{"formula": "C₁₁H₁₇N₃O₃", "sg": "Pc", "xc": "r²SCAN+rVV10 shifted to the HSE06 gap", "refractive index n at 32° from [100] (λ = 589 nm)": 1.54, "refractive index for 589 nm light polarised parallel to the b-axis": 1.83, "n (λ = 589 nm, E at 22° to c)": 1.89}
{"formula": "CoPt₂Ge₄(010) slab", "sg": "C2/m", "case": "8.3 Å film", "xc": "DFT (PBEsol)", "E_vac − E_F [eV]": 4.62}
{"formula": "CsCuS₄", "sg": "P2₁2₁2₁", "case": "valence-band holes", "xc": "HSE06 + SOC", "remark": "The holes are so heavy that they may hop rather than move in bands, which the calculation assumes", "S (600 K, doping 1e+18 cm⁻³) [uV/K]": 803, "S (600 K, doping 1e+19 cm⁻³) [uV/K]": 605, "S (600 K, doping 1e+20 cm⁻³) [uV/K]": 407, "S (600 K, doping 1e+21 cm⁻³) [uV/K]": 212}
{"formula": "Y₃CoB₇", "sg": "Cmcm", "xc": "r2SCAN meta-GGA", "⟨q_Bader⟩(Y) [e]": 1.62, "⟨q_Bader⟩(Co) [e]": 0.23, "⟨q_Bader⟩(B) [e]": -0.73}
{"formula": "In4Se3S2", "sg": "C2/m", "xc": "r²SCAN+rVV10", "ρ × λ (worst axis) [×10⁻¹⁶ Ω m²]": 61.8}
{"formula": "Sc₁₂Co₅In", "sg": "Immm", "xc": "r2SCAN meta-GGA", "principal component of the electric field gradient at the indium site [×10²¹ V/m²]": 4.58, "electric field gradient asymmetry η at the indium nucleus": 0.85, "In quadrupolar coupling constant C_Q (absolute value) [MHz]": 85.5, "max. NQR freq. (In) [MHz]": 13.4}
{"formula": "Re₄Si₇", "sg": "Cm", "xc": "BEEF-vdW", "heat of formation [eV atom⁻¹]": -0.38}
{"formula": "WRh₈", "sg": "I4/mmm", "xc": "r2SCAN meta-GGA", "spectral reflectance R(λ) at 450 nm [%]": 74, "spectral reflectance R(λ) at 550 nm [%]": 73, "spectral reflectance R(λ) at 633 nm [%]": 73, "spectral reflectance R(λ) at 650 nm [%]": 73}
{"formula": "Fe₆AlSn(110) slab", "sg": "P4/mmm", "xc": "r2SCAN meta-GGA", "E_surf [J/m^2]": 1.86}
{"formula": "In2Al2N3As", "sg": "C2", "xc": "r2SCAN meta-GGA", "heat of formation [eV atom⁻¹]": -0.60}
{"formula": "hexagonal GaS(0001)/orthorhombic InS(101) interface", "xc": "r²SCAN+rVV10", "ideal work of separation (W_sep) [J/m^2]": 0.34, "shortest interatomic distance across the interface [Å]": 3.29, "interface dipole potential [eV]": -0.28}
{"formula": "Ba2NiOsO6", "sg": "Fm-3m", "xc": "r2SCAN meta-GGA", "average volume per atom [Å3/atom]": 13.0, "expt.": "Ba2NiOsO6 (P-3m1): volume = 13.36 Å³/atom (diffraction)"}
{"formula": "Mn₂IrRh₂PtAlGa", "sg": "I2₁2₁2₁", "xc": "DFT (PBEsol)", "theoretical density [g/cc]": 12.20, "mean nearest-neighbour (NN) spacing [Å]": 2.590, "lattice parameter a [Å]": 6.010, "b [Å]": 6.010, "lattice parameter c [Å]": 12.05, "mean interatomic distance between aluminum and its 14 nearest neighbouring atoms [Å]": 2.775}
{"formula": "CuFeV4O12", "sg": "C2", "xc": "r²SCAN+U", "effective mass of holes in the c direction [m_e]": 20, "hole eff. mass (b direction) [m_e]": 36, "m_h* (⊥ bc plane) [m_e]": 49}
{"formula": "Cs₂P₃Se₆", "sg": "P2₁/c", "xc": "r²SCAN+rVV10 shifted to the HSE06 gap", "static index of refraction (electronic only)": 2.35, "ε_∞": 5.51, "index of refraction n for 589 nm light": 2.57, "long-wavelength Δn": 0.158, "refractive-index anisotropy at 589 nm": 0.214, "energy at which direct absorption first reaches 1 per micrometre [eV]": 2.47}
{"formula": "fcc Pt(111)/β′-TaRu(101) interface", "xc": "r²SCAN+rVV10", "ideal work of separation (W_sep) [J/m^2]": 5.54, "shortest interatomic distance across the interface [Å]": 2.59, "work function of Pt minus that of TaRu [eV]": 1.11}